DFT-PBEsol run on Ag3Hg2In3Te6Se2 (P1) finished: volume = 31.9 A^3/atom
r²SCAN+U run on Ca3NiMnO6 (R-3c) finished: volume = 11.5 A^3/atom
DFT-r2SCAN run on Ti4Nb2Ge3C3 (C2/c) finished: volume = 13.6 A^3/atom
vdW-DF-cx run on CoSn (Pm-3m) finished: volume = 15.0 A^3/atom
PET-OMAD-S (machine-learned potential) run on Sn3Ge3Se3STe2 (Cm) finished: volume = 25.4 A^3/atom
DFT-PBEsol run on PdCo3 (P6_3/mmc), parallel spins finished: volume = 11.6 A^3/atom
DFT-r2SCAN run on BaAu2In3 (C2/m) finished: volume = 25.9 A^3/atom
DFT-r2SCAN run on VCr14Fe (Cmmm) finished: volume = 12.9 A^3/atom
DFT-r2SCAN run on Ta2MoSi2C5 (P3m1), P3m1-ordered, unlike-pair fraction 43% finished: volume = 12.4 A^3/atom
DFT-HSE06 run on YAuOS (Cmme), (001) plane strained biaxially by -1% finished: volume = 17.5 A^3/atom
SevenNet-l3i5 (machine-learned potential) run on YGeTaO6 (P312), (0001) plane strained biaxially by -3% finished: volume = 12.2 A^3/atom
DFT-r2SCAN run on Zr2RhCu (P2_1/m) finished: volume = 17.9 A^3/atom
r²SCAN+rVV10 run on Ti3NiZn2 (P-3m1) finished: volume = 14.6 A^3/atom
DFT-r2SCAN run on NbS (P-6m2) finished: volume = 15.6 A^3/atom [measured: volume = 15.55 Å³/atom (diffraction)]
r²SCAN+rVV10 run on In2RuMoSe6 (P-1), spin-paired calculation finished: volume = 24.4 A^3/atom
DFT-r2SCAN run on SrAmO4 (Pbcm) finished: volume = 14.5 A^3/atom
DFT-r2SCAN run on Mg6PdAg3 (P2_1/m) finished: volume = 18.2 A^3/atom
DFT (LDA) run on Rb3TeO3F3 (R3) finished: volume = 17.8 A^3/atom
MACE-MPA-0 (machine-learned potential) run on Cd2YSbO6 (R3) finished: volume = 13.6 A^3/atom
DFT-r2SCAN run on CaAu2Zn (Pnma) finished: volume = 20.2 A^3/atom
r²SCAN+U run on Ce2OCl3 (C2/m) finished: volume = 25.3 A^3/atom
DFT-r2SCAN run on Cu3VO4 (I-42m) finished: volume = 11.5 A^3/atom
DFT-PBEsol run on SrCaNH (R3m) finished: volume = 17.3 A^3/atom
DFT-r2SCAN run on Fe5Rh (Cmmm) finished: volume = 12.3 A^3/atom